Computed values

monoclinic Pd8Cr2V (space group C2/m, #12) by r²SCAN -> distance to the convex hull 17 meV per atom, cohesive energy of the solid 4.23 eV per atom, DOS at the Fermi level 0.85 per eV per atom, band-structure Sommerfeld coefficient γ_band 22.0 mJ/(mol K²), mass per unit volume 10.35 g/cc
tetragonal AlMoV4 (space group P4/mmm, #123) by r²SCAN -> distance to the convex hull 54 meV per atom, cohesive energy of the solid 4.83 eV per atom, DOS at the Fermi level 0.50 per eV per atom, band-structure Sommerfeld coefficient γ_band 7.08 mJ/(mol K²), mass per unit volume 6.34 g/cc
orthorhombic Al4PAs2Sb (space group Pmm2, #25) by r²SCAN -> lowest zone-center optical phonon frequency (negative if imaginary) 76.12 cm^-1, mean coefficient of linear thermal expansion at T = 300 K 4.251 ×10⁻⁶ K⁻¹, Grüneisen γ(300 K) 0.610, heat capacity at constant pressure (300 K) 175.04 J/(mol K), absolute entropy at 298.15 K 211.12 J/(mol K)
hocartite (SnFeAg2S4) by r²SCAN -> lattice vibrational entropy at 50 K 53.6 J/(mol K), lattice vibrational entropy at 100 K 118.4 J/(mol K), lattice vibrational entropy at 200 K 220.0 J/(mol K), lattice vibrational entropy at 298 K 290.4 J/(mol K), lattice vibrational entropy at 600 K 424.0 J/(mol K), lattice vibrational entropy at 1000 K 524.8 J/(mol K) [expt.: standard entropy = 319 J/(mol K) (298 K, solid-state EMF)]
orthorhombic SnGaSc (space group Cmcm, #63) by r²SCAN -> distance to the convex hull 108 meV per atom, cohesive energy of the solid 3.82 eV per atom, DOS at the Fermi level 0.50 per eV per atom, band-structure Sommerfeld coefficient γ_band 3.51 mJ/(mol K²), mass per unit volume 6.18 g/cc, formation enthalpy with spin-orbit coupling -0.441 eV per atom
orthorhombic Mg5CBi2 (space group Pnma, #62) by PET-OMat, harmonic, at constant volume, on a structure that the potential relaxed and DFT didn't -> constant-volume heat capacity C_V at 298 K (MLIP, harmonic approximation) 180.0 J/(mol K)
monoclinic Ga3PdCa2 (space group Cm, #8) by r²SCAN -> distance to the convex hull 0.0 meV per atom, cohesive energy of the solid 3.49 eV per atom, DOS at the Fermi level 0.32 per eV per atom, band-structure Sommerfeld coefficient γ_band 4.44 mJ/(mol K²), mass per unit volume 5.30 g/cc
tetragonal Ti5B2Se (space group I4/mcm, #140) by r²SCAN -> distance to the convex hull 28 meV per atom, cohesive energy of the solid 5.56 eV per atom, DOS at the Fermi level 0.70 per eV per atom, band-structure Sommerfeld coefficient γ_band 13.20 mJ/(mol K²), mass per unit volume 5.32 g/cc